Computed values

- MoCu2CaBa2O8 in P4/mmm: r2SCAN+U principal EFG component V_zz at the Ba site -1.08 ×10²¹ V/m², Ba quadrupolar asymmetry parameter η_Q 0.00, Ba quadrupolar coupling magnitude 6.14 MHz, highest nuclear quadrupole resonance frequency of barium 3.07 MHz, principal EFG component V_zz at the Ca site -1.05 ×10²¹ V/m², Ca quadrupolar asymmetry parameter η_Q 0.00
- non-crystalline Al–Ti–O (33.5 at.% Al, 5.4 at.% Ti and 61.1 at.% O): r2SCAN+rVV10 (remark: a learned potential made the glass) harmonic lattice specific heat C_V at 500 K 0.976 J/(g K), harmonic lattice specific heat C_V at 600 K 1.03 J/(g K)
- sillenite-type bismuth silicon oxide: r²SCAN Raman shift of the strongest line 352 1/cm, area % of the strongest Raman peak 49, scattering efficiency per unit path length and solid angle of the strongest Raman peak 1300 ×10⁻⁹ per cm per sr, differential Raman cross section per unit volume summed over all lines 2600 ×10⁻⁹ per cm per sr, average electronic contribution to the dielectric constant 5.24; vs experiment: electronic permittivity 5.7 (long-wavelength limit of the refractive index squared)
- A15 Cr3Ge: r²SCAN G-modulus 105 GPa, elastic modulus (E) 214 GPa, Poisson's ratio 0.02, density 7.43 g/cm3, bulk modulus 73.8 GPa, A_U 0.02; vs experiment: density 7.68 g/cm³ (cubic, theoretical)